First-principles data

With r2SCANh, we obtain for Zr3GeO8 (I-42m) a volume of 10.9 Å³ per atom. As measured, it has a volume of 10.91 Å³/atom (diffraction). With DFT-r2SCAN, we obtain for YAs3O9 (Cc) a volume of 16.3 Å³ per atom. With DFT-r2SCAN, we obtain for HfGeO4 (hafnium germanate) (I41/amd) a volume of 11.6 Å³ per atom. Measurements on HfGeO4 (I41/a) find a volume of 10.34 Å³/atom (diffraction). Calculations on SrYCuTeS2 (Cmcm) with r2SCAN+rVV10 yield a volume of 25.4 Å³ per atom. Calculations on Ca3K2Si3O10 (P-1) with DFT-r2SCAN yield a volume of 13.6 Å³ per atom. Calculations on Sr6In2P (P21/c) with DFT-r2SCAN yield a volume of 40.4 Å³ per atom. With DFT-r2SCAN, we obtain for Ni4TbB (P6/mmm) a volume of 12.1 Å³ per atom. With r2SCAN+U, we obtain for La2NiSnO6 (P21/c) a volume of 12.9 Å³ per atom. With DFT-PBEsol, we obtain for In3Ga5P7Sb (Pm) a volume of 23.0 Å³ per atom. Calculations on TiMgLaN3 (C2/c) with DFT-r2SCAN yield a volume of 12.8 Å³ per atom. With DFT-r2SCAN, we obtain for Ni4TmB (P6/mmm) a volume of 11.9 Å³ per atom. When it is measured, the volume is 12.28 Å³/atom (diffraction). Calculations on SnKBr2F (P21/m) with r2SCAN+rVV10 yield a volume of 26.8 Å³ per atom. Calculations on half-Heusler LuNiBi (F-43m) with DFT-r2SCAN yield a volume of 21.4 Å³ per atom. Calculations on Ru2NbHf3 (P4/mmm) with DFT-r2SCAN yield a volume of 17.9 Å³ per atom. With r2SCAN+rVV10, we obtain for Tl2ReTc3O16 (P1) a volume of 15.5 Å³ per atom. With r2SCAN+rVV10, we obtain for KTlSiTe2S (C2/m) a volume of 32.5 Å³ per atom.